With r2SCAN+rVV10, we obtain for HfS5SeSn2 (P3m1) a net magnetic moment μ of 0.0 μB per atom.
With r2SCAN+rVV10, we obtain for Ge2KP3Si (Pmc2_1) (remark: without LO-TO splitting) a maximum zone-center phonon frequency (no LO-TO splitting) of 516 cm-1.
With DFT (PBEsol), we obtain for Pd (+2.25% equibiaxial strain in (001)) a bulk resistivity at room temperature of 9 uOhm cm. When unstrained Pd (Fm-3m) is measured, the resistivity is 10.73 μΩ cm (polycrystal, 298 K).
With the study of doping limits (r2SCAN, against HSE06's band edges), we obtain for gallium rhodium chloride (GaRhCl6) (C2/c) a p-type doping limit above the VBM of -0.05 eV, an n-type pinning energy below the CBM of 0.00 eV and a larger of the doping-limit offsets E_C − E_lim(n) and E_lim(p) − E_V of 0.00 eV.
With r2SCAN+rVV10, we obtain for Cl6KSb (R-3m) a mass density of 2.79 g/cc, a ΔE vs. competing phases of 23 meV atom⁻¹ and a cohesive energy (E_coh) of 2.74 eV/atom.
With LDA+SOC, we obtain for zinc blende CdSe (F-43m) (at p = 1 GPa) a volume of 27 Å³/atom. When CdSe (P63mc) at ambient pressure is measured, the volume is 28.05 Å³/atom (diffraction).
Calculations on LiMnNbTe4 (I-4) with DFT (r2SCAN) yield a volume of 35 Å³/atom.
Calculations on PtNiGe2 (Pmc21) with PET-OMat-S (machine-learned potential) yield an enthalpy of formation of -0.4 eV/atom.
With DFT (r2SCAN), we obtain for the neutral V_Cd defect (site 6 of 6) in Cd6SSe5 (P3m1) (calculated in a cell of 36 atoms) (remark: doubtful) a total spin moment per cell of 0.469 μB and a largest local spin magnetic moment μ_spin of 0.061 μB.
Calculations on Ba (Im-3m) (at 3 GPa) with PBEsol+SOC yield a density of states N(E) averaged over approximately E_F ± 0.2 eV of 1.313 states/eV per atom and a ⟨v_F⟩ of 4.131 10⁵ m/s.
With G0W0 with spin-orbit coupling, we obtain for K2GeSe3 (P-1) a calculated band gap of 3.5 eV.
With DFT (r2SCAN), we obtain for lithium manganese nitride (LiMn2N2) (R-3m) a mass density of 4.90 g/cc, a ΔE vs. competing phases of 57 meV atom⁻¹, a cohesive energy (E_coh) of 4.08 eV/atom and a DOS at E_F of 0.27 per eV per atom.
With r2SCAN+rVV10, we obtain for Cs2SnO3 (Cmcm) a volume of 21 Å³/atom.
Calculations on calcium gallium telluride (Ca4Ga3Te) (Cmcm) with DFT (PBE) yield a net magnetic moment μ of 0.0 μB per atom.
Calculations on NaTlO2 (R-3m) with DFT (r2SCAN) yield a volume of 13 Å³/atom.
Calculations on 4H-CSi (+3% equibiaxial strain in (0001)) with DFT (PBEsol) yield a calculated band gap of 1.9 eV. When unstrained CSi (4H, P63mc) is measured, the band gap is 3.26 eV (300 K).
Calculations on Ge2O6Pb (P-31m) with DFT (r2SCAN) yield a K_0 of 189 GPa.
Calculations on B2CaO6Sn (R-3) with DFT (r2SCAN) yield a self-trapped hole (STH) binding energy of 0.75 eV and an energy of the self-trapped hole level above the valence band maximum of 2.02 eV.
With DFT (PBEsol), we obtain for half-Heusler AuScSn a polycrystalline longitudinal sound velocity of 4.302 km s⁻¹, an aggregate shear-wave velocity V_S of 2.333 km s⁻¹ and a Debye temperature derived from elastic moduli of 276.4 K.
With HSE06+D3, we obtain for chalcopyrite CdP2Sn (I-42d) a net magnetic moment μ of 0.0 μB per atom.
Calculations on elpasolite Br6Cs2NaY (Fm-3m) with DFT (PBEsol) yield a G_H of 9.25 GPa, an E_Hill of 23.60 GPa, an elastic constant C11 of 36.75 GPa, an elastic constant C12 of 8.01 GPa and an elastic constant C44 of 6.83 GPa.
Calculations on lithium thallium lanthanum oxide (Li2TlLaO4) (I-42m) with DFT (r2SCAN) yield a volume of 13 Å³/atom.
With QSGW, we obtain for scheelite-type RbTcO4 (I41/a) a lowest direct quasiparticle bandgap at the QSGW level of 7.77 eV.
With DFT (r2SCAN), we obtain for WAl12 (Im-3) an rms Fermi velocity of 5.56 10⁵ m/s.
With r2SCAN+rVV10, we obtain for ClMgSi (P-3m1) a calculated band gap of 0.9 eV.
Calculations on tantalum titanium germanide (TaTiGe2) (Immm) with DFT (PBEsol) yield a volume of 16 Å³/atom.
Calculations on a freestanding sheet of SSb2Te2 (R3m) (layer count 1) with SevenNet-l3i5+D3(BJ) (machine-learned potential) yield an energy of cleavage of 0.5 J/m^2.
With r2SCAN+rVV10, we obtain for Mo3O8Cl2 (P1) a mass density of 3.87 g/cc, a ΔE vs. competing phases of 34 meV atom⁻¹ and a cohesive energy (E_coh) of 5.23 eV/atom.
With DFT (PBEsol), we obtain for Al4Sb3P (P-43m) (+1% uniaxial strain along [111]) (remark: doubtful) an ε(0) of 13.
Calculations on intermetallic SrMgBi2 (P4/nmm) with DFT (r2SCAN) yield a mass density of 6.82 g/cc, a ΔE vs. competing phases of 17 meV atom⁻¹, a cohesive energy (E_coh) of 2.74 eV/atom and a DOS at E_F of 0.24 per eV per atom.
Calculations on a sheet of CdPTe3 (R-3) (1 layer) with HSE06@PBE yield a calculated band gap of 1.4 eV.
Calculations on lead indium chloride (PbInCl3) (R3c) with DFT (r2SCAN) yield a volume of 32 Å³/atom.